First-principles data

Crystal  Symmetry  Functional  Remark  Theoretical lowest direct bandgap [eV]  measured
neodymium oxychloride  P4/nmm  HSE06  4f levels left out  6.00  NdOCl (P4/nmm): band gap = 4.57 eV (nanostructure)